Computed values

[r²SCAN+rVV10] Be2(CO3)F2 (P321): formation energy = -2.43 eV per atom
[linear response in PBEsol] ordered Hf0.5Ti0.5N (I41/amd): electron-phonon coupling λ = 0.82
[r²SCAN] ordered Zr1.5Ti0.5Ni (Fmm2): volume = 17.4 Å³ per atom
[GW (G0W0@PBEsol)] calcite-type scandium orthoborate: calculated smallest direct gap = 7.066 eV
[MACE-MPA-0 (machine-learned potential)] KLaTi2O6 (I-42m) (remark: without LO-TO splitting): highest zone-center phonon = 784 cm⁻¹
[GGA-PBE] Pb2FeNbO6 (P4/mmm), biaxially strained by +1% in the (100) plane: lattice constant c = 8.285 Å, density = 8.281 g/cm³, mean distance to the nearest neighbour = 2.132 Å, shortest distance from Pb to its first shell of neighbours = 2.683 Å, longest distance from Pb to its first shell of neighbours = 3.081 Å, strain normal to the (100) plane = -0.667 %; vs experiment: unstrained PbNb0.5Fe0.5O3 (alloy, rhombohedral perovskite, R3m): density 8.47 g/cm³ (ceramic, 298 K, X-ray density, X-ray diffraction)
[GGA-PBEsol] La4NiN4 (I4/mmm): formation energy = -1.27 eV per atom
[VASP (mBJ)] 10-µm-thick 2H-BN drift layer doped to 2 × 10¹⁶ cm⁻³: breakdown voltage = 5070 V, peak field at breakdown = 7.78 MV/cm, electrons' drift velocity at breakdown = 1.14 10⁷ cm/s
[r²SCAN] PtCu5Al6 (Pmmm): density of states within about 0.4 eV of the Fermi level = 0.212 states/eV per atom
[r²SCAN+U] alpha-Sr2VO4: largest atomic moment = 0.77 μB, magnetisation = 0.00 T
[r²SCAN+U] CuNiCr2O6 (R3): magnetic moment = 0.10 μB per atom
[r²SCAN] NiSi3P4 (P-43m): volume = 17.3 Å³ per atom; vs experiment: NiSi3P4 (I-42m): volume 17.22 Å³/atom (diffraction)